Calculated properties

Task: estimate the DFT-r2SCAN result for Ti2FeCoSb2 (space group P-4m2).
Answer: quadrupole coupling size (Sb) 35.4 MHz and highest NQR line (Sb) 10.1 MHz

Q: What does perturbation theory (r2SCAN) give for MgCd2S3 (space group Imm2)?
A: The electronic permittivity, as AMSET was given it is 4.8.

Q: What does DFT-r2SCAN give for RhPd5In6 (space group Cmmm)?
A: The wavelength (dip in reflectance) is 570 nm and the reflectance (dip in reflectance) is 35 %.

Q: What does DFT-PBEsol give for Cu5In (space group C2/m)?
A: The lowest optical phonon at the zone centre (negative if imaginary) is 79.20 cm⁻¹.

Q: What does DFT-r2SCAN give for RbCd2GaO4 (space group I-42m)?
A: The energy above hull is 82 meV/atom, the cohesive energy is 3.69 eV/atom and the density is 5.98 g/cm³.

Q: What does DFT-r2SCAN give for Mg2Au5Al (space group Pbam)?
A: The unscreened plasma energy of free electrons is 6.99 eV, the least unscreened plasma energy over polarisations is 6.80 eV, the plasmonic quality −ε1/ε2 at 633 nm is 1.4, the sunlight absorbed by an opaque piece is 20 %, the daylight through a 10 nm film is 24 % and the width of hyperbolic range is 0.00 eV.

Task: estimate the DFT-PBEsol result for CaPb3Ge2O8 (space group C2) (-1% uniaxial strain along [010]) (remark: doubtful).
Answer: hole mass (harmonic mean over directions) 1.336 m_e

Q: What does DFT-r2SCAN give for LaPd4CuGa2 (space group R-3m) (remark: metallic, and in good metals electrons carry most of the heat)?
A: The bulk over shear modulus is 4.67, the longitudinal sound speed is 4.02 km/s, the transverse sound speed is 1.64 km/s, the mean sound speed is 1.86 km/s, the Debye temperature is 214 K and the minimum lattice thermal conductivity is 0.61 W/(m K).

Task: estimate the r2SCAN+rVV10 result for 1L-GaS contacted by Tl(0001).
Answer: unrelaxed work of separation 0.331 J/m², spacing 3.18 Å, work function of the contact 3.62 eV and change of vacuum level on adding the sheet 0.238 eV

Task: estimate the DFT-r2SCAN result for Sc2RhPt (space group P4/mmm).
Answer: permittivity at 633 nm (ε1) -6.8 and permittivity at 633 nm (ε2) 8.4

Q: What does r2SCAN+rVV10 shifted to the HSE06 gap give for C8H12Cl4FeN6 (space group P-1)?
A: The refractive index at long wavelengths is 2.03, the electronic permittivity is 4.14, the birefringence at long wavelengths is 0.626, the birefringence at 589 nm is 2.106 and the onset of direct absorption at 1 per μm is 1.80 eV.

Q: What does DFT-r2SCAN give for Rh6Ga5 (space group Immm)?
A: The plasma frequency is 5.39 eV, the rms Fermi velocity is 7.35 ×10⁵ m/s, the resistivity times mean free path is 12.9 ×10⁻¹⁶ Ω m², the lowest plasma frequency is 5.17 eV, the highest plasma frequency is 5.53 eV and the resistivity times mean free path along best axis is 12.1 ×10⁻¹⁶ Ω m².

Q: What does DFT-r2SCAN give for Ba2Ag7Zn (space group P-4m2)?
A: The volume is 24.7 Å³ per atom.

Q: What does r2SCAN+U and HSE06 give for CaLaFeMoO6 (space group Pc)?
A: The elastic constant (C44) is 90.4 GPa, the elastic constant (C55) is 73.7 GPa, the elastic constant (C66) is 76.6 GPa, the elastic constant (C15) is 2.7 GPa, the elastic constant (C25) is 3.0 GPa and the elastic constant (C35) is -7.9 GPa.

When LaOBr (P4/nmm) is measured, the band gap is 5.35 eV (powder, diffuse reflectance).
Task: estimate the B3LYP result for LaOBr (space group P4/nmm) (structure relaxed at the r²SCAN level) (remark: it relaxed far from the starting structure).
Answer: calculated band gap 5.70 eV

Q: What does DFT-r2SCAN give for Sc8SnS4 (space group I4/m)?
A: The elastic constant (C16) is 18.5 GPa.